r2SCAN meta-GGA gives Ba3Ag4Al7 (C2/m) a shear modulus of 22.6 GPa, a Young's modulus of 56.9 GPa, a Poisson ratio of 0.26, a density of 4.96 g/cm³, a hydrostatic bulk modulus of 36.6 GPa and a universal anisotropy index of 1.4. r2SCAN+rVV10 gives ScPaBr6 (C2/m) a formation energy of -1.73 eV/atom. r2SCAN meta-GGA gives usovite (Ba2CaMgAl2F14) a volume of 12.8 Å³/atom. When it is measured, the volume is 12.85 Å³/atom (diffraction). DFT (PBEsol) gives tetragonal Ga2GeSe (I-42d) (under 8 GPa) a volume of 21.2 Å³/atom. r2SCAN+rVV10 gives cubic C (111) with a hexagonal Co (0001) overlayer a shortest distance across of 1.98 Å. r2SCAN meta-GGA predicts that monoclinic MnZr2Se4 (C2/m) has a largest spin moment within a sphere of 4.16 μB. r2SCAN meta-GGA predicts that the (103) surface of Mn4FeAl5 (P4/mmm) has a surface energy of 1.72 J/m2. r2SCAN with HSE06 band edges gives a vacant Na site (VNa) in monoclinic sodium ditellurite (C2/c) (on the 8f position with (x, y, z) = (0.17, 0.01, 0.71)) (remark: further charges may be stable) a transition level above valence band (0/-1) of 0.84 eV and a transition level below conduction band (0/-1) of 3.25 eV. r2SCAN meta-GGA gives cubic ZrTi3N (Pm-3m) a plasma frequency of 4.00 eV, a rms Fermi velocity of 3.29 ×10⁵ m/s and a resistivity times mean free path of 10.8 ×10⁻¹⁶ Ω m². r2SCAN+rVV10 and HSE06 predicts that orthorhombic Cs2CoS2 (Ibam) has a highest polar longitudinal frequency of 329 cm-1. r2SCAN+rVV10 gives orthorhombic SrCaZnSb2 (Cmc21) a polar well depth upper bound of 40.7 meV/atom and a non-polar reference's energy above the crystal of 40.7 meV/atom. HSE06 hybrid DFT gives orthorhombic Y2AlSi2 (Immm) ((001) in-plane biaxial strain of -0.5%) a lowest optical phonon at the zone centre (negative if imaginary) of 153.2 cm⁻¹. r2SCAN+rVV10 shifted to the HSE06 gap gives CsTlPbBr6 (P312) a refractive index at long wavelengths of 1.93, an electronic permittivity of 3.71, a refractive index at 589 nm of 2.03, a birefringence at long wavelengths of 0.027, a birefringence at 589 nm of 0.044 and an onset of direct absorption at 1 per μm of 2.49 eV. DFT (PBEsol) gives rhombohedral Nb4W2CoNi (R-3m) a volume of 15.4 Å³/atom. HSE06+SOC gives tetragonal CaTe2 (I4/mcm) a undoped Seebeck coefficient with scattering by density of states (300 K) of 908 μV/K, a undoped Seebeck coefficient with scattering by density of states (600 K) of 477 μV/K and a undoped Seebeck coefficient with scattering by density of states (900 K) of 323 μV/K. BEEF-vdW gives the (11-20) facet of rhombohedral CsLiTlBi (R3m) (4.9 Å slab) a surface ionization energy of 3.56 eV. r2SCAN+D3(BJ) gives hexagonal HfRh3Ge2 (P63/mmc) a density of states within about 0.4 eV of the Fermi level of 0.299 states/eV per atom. r2SCAN meta-GGA predicts that trigonal LaMgCu2Ge2 (P-3m1) has an electrons per atom (filled shells, Ge 4s) of 1.5, a band centre from the Fermi level (filled shells, Ge 4s) of -8.66 eV, an electrons per atom (filled shells, Ge 4p) of 3.5 and a band centre from the Fermi level (filled shells, Ge 4p) of -2.70 eV. r2SCAN+U gives tetragonal cerium oxychloride (P4/nmm) a bulk modulus of 77 GPa. r2SCAN with HSE06 band edges predicts that a Pd interstitial (Pd_i) in orthorhombic palladium tetrafluoride (Fdd2) (remark: further charges may be stable) has a transition level above valence band (+2/+1) of 1.06 eV, a transition level below conduction band (+2/+1) of 1.92 eV, a transition level above valence band (+1/0) of 1.94 eV and a transition level below conduction band (+1/0) of 1.03 eV. OFR2 gives tetragonal AuAg8 (I4/mmm) ((001) in-plane biaxial strain of +1%) a density of states within about 0.2 eV of the Fermi level of 0.266 states/eV per atom. full matrix elements in PBEsol, on HSE06's bands gives hexagonal LiSrP (P63/mmc) an electron mobility from full matrix elements of 49 cm²/(V s). HSE06 with r2SCAN's spin-orbit shift gives the BiTeI/MoSe2 vdW heterojunction a computed lower sheet's gap of 1.79 eV. r2SCAN meta-GGA gives monoclinic Li2CrUSe4 (P2/m) a field gradient Vzz (Cr) of 1.05 ×10²¹ V/m², a field gradient's asymmetry (Cr) of 0.28, a quadrupole coupling size (Cr) of 3.82 MHz and a highest NQR line (Cr) of 1.93 MHz. HSE06+SOC predicts that electrons as charge carriers in orthorhombic InGaS3 (Cmc21) has a Seebeck coefficient at 300 K (doping 1e+18 per cm³) of -312 μV/K, a Seebeck coefficient at 300 K (doping 1e+19 per cm³) of -136 μV/K and a Seebeck coefficient at 300 K (doping 1e+20 per cm³) of -35 μV/K. r2SCAN meta-GGA predicts that a random alloy of ZrZnV (Fd-3m) has a mean sizes of spin moments in atomic spheres (Zr) of 0.22 μB and a mean sizes of spin moments in atomic spheres (V) of 1.27 μB. HSE06 hybrid DFT gives Ag2MgP2S6 (C2/c) an electronic permittivity of 5.22, a refractive index of 2.29, a birefringence of 0.413, a reflectance below the gap of 0.153 and an electronic polarisability of 33.1 Å³ per formula unit. DFT-LDA predicts that alamosite (lead metasilicate) has a computed least direct gap of 3.02 eV. r2SCAN meta-GGA gives monoclinic Ti2VC2 (C2/m) a computed band gap of 0.00 eV. r2SCAN+SOC predicts that monoclinic sodium antimony disulfide (C2/c) has a undoped Seebeck coefficient (best conducting, 900 K) of -130 μV/K, a undoped Seebeck coefficient (second, 900 K) of -217 μV/K, a undoped Seebeck coefficient (third, 600 K) of 888 μV/K and a undoped Seebeck coefficient (third, 900 K) of 612 μV/K. r2SCAN meta-GGA gives monoclinic PdRhO4 (P21/c) a site moments (Rh) of 0.44 μB. r2SCAN+rVV10 gives monoclinic TaNiSe2 (P21/c) an electrons per atom (filled shells, Ni 3d) of 8.8, a band centre from the Fermi level (filled shells, Ni 3d) of -2.34 eV, an electrons per atom (filled shells, Ta 5d) of 4.0, a band centre from the Fermi level (filled shells, Ta 5d) of -3.46 eV, an electrons per atom (filled shells, Se 4p) of 4.4 and a band centre from the Fermi level (filled shells, Se 4p) of -4.32 eV.